First-principles data

Calculations on KNa$_4$CuO$_2$Se (P4/mmm) (uniaxial strain ε = +1.5% along [001]) with N12 yield a volume per atom of 20.9 Å3/atom. Calculations on Cs$_6$Br$_3$ClF$_2$ (C2/m) with r²SCAN+rVV10 yield a volume per atom of 37.9 Å3/atom. Calculations on Sr$_2$AgHfS$_5$ (Cmc2$_1$) with r2SCAN yield a volume per atom of 23.1 Å3/atom. With RPBE, we obtain for alpha-MgH$_2$ (P4$_2$/mnm) a volume per atom of 10.6 Å3/atom. Measurements on it find a volume of 10.27 Å³/atom (diffraction). Calculations on RbSc$_5$Te$_8$ (C2/m) (uniaxial strain ε = -1% along [100]) with PBEsol yield a volume per atom of 30.3 Å3/atom. Calculations on HfTiS$_2$Se$_2$ (P$\bar{3}$m1) (+1% isotropic strain within the (0001) plane) with r²SCAN+D3(BJ) yield a volume per atom of 22.3 Å3/atom. Calculations on K$_2$TeI$_6$ (R$\bar{3}$) with PET-MAD-S 1.6+D3(BJ) (machine-learned potential) yield a volume per atom of 41.7 Å3/atom. With PET-OMat-S (machine-learned potential), we obtain for Y$_2$PtAl (Amm2) (remark: doubtful: it relaxed to a cell whose proportions differ from the given one's by over 8%) a volume per atom of 23.7 Å3/atom.